trigonal Mg5Te4Se in P3m1 / r2SCAN+rVV10 / V/N: 31.9 Å³/atom
NaNO2 in Imm2 / HSE06, Reuss's bound, as under hydrostatic pressure / bulk modulus B: 25 GPa; vs expt.: bulk modulus = 21.9 GPa (single crystal, diamond-anvil single-crystal XRD)
CdI2 in I-42d / r2SCAN+rVV10 / crystallographic density Dx: 5.00 g cm⁻³ / energy above the lowest-energy combination of other phases: 32 meV per atom / cohesive energy of the solid: 2.09 eV atom⁻¹; vs expt.: CdI2 (phase not stated): cohesive energy = 1.77 eV per atom; CdI2 (α, hexagonal): density = 5.67 g/cm³ (303 K)
hexagonal RbZnSb (rubidium zinc antimonide) in P-6m2 / r2SCAN+rVV10 / electron eff. mass (ab plane): 0.067 mₑ / electron m* (∥ c): 0.51 mₑ
CsAsTe2 in P21/c / r2SCAN+rVV10 / magnitude of e²qQ/h at the As site: 82.1 MHz / highest pure quadrupole resonance frequency of arsenic: 44.8 MHz
hcp Hf in P6_3/mmc, +1% equibiaxial strain in (10-10), other strain components zero / DFT (r2SCAN) / electrical resistivity at 300 K: 28.7 μΩ·cm; vs expt.: unstrained Hf (hcp, P63/mmc): resistivity = 33.7 μΩ cm (298 K, commercially pure, 0.2-3% Zr)
Cu2ZnIn2S5 in Cm, Pr on In's site, site 2a at 0.6 0 0.6, in the growth that favours it most / r2SCAN with HSE06 band edges / defect formation energy of the 0 charge state for EF at the valence band edge: 1.27 eV / defect formation energy of the -1 charge state for EF at the valence band edge: 3.34 eV
tetragonal Y3Ge6N11 in P4bm / DFT (r2SCAN) (remark: has imaginary modes; without LO-TO splitting) / ω_max(Γ): 1030 1/cm
zinc-blende CoN / DFT-LDA / DOS within ~0.2 eV of EF: 0.691 states/eV per atom / ⟨vF⟩: 5.121 10⁵ m/s
monoclinic CoNiAs4 (cobalt nickel arsenide) in P2/m / DFT (r2SCAN) / density of states at the Fermi level: 0.20 per eV per atom
triclinic InAu2SbSe4 in P1 / hybrid DFT (HSE06) / calculated minimum vertical gap between the valence and conduction bands: 1.68 eV / calculated energy gap including spin-orbit interaction: 1.20 eV / calculated minimum vertical band gap in the presence of SOC: 1.62 eV
Li4GeO4 in Cmcm / DFT (r2SCAN) / V/N: 9.5 Å³/atom; vs expt.: volume = 9.60 Å³/atom (diffraction)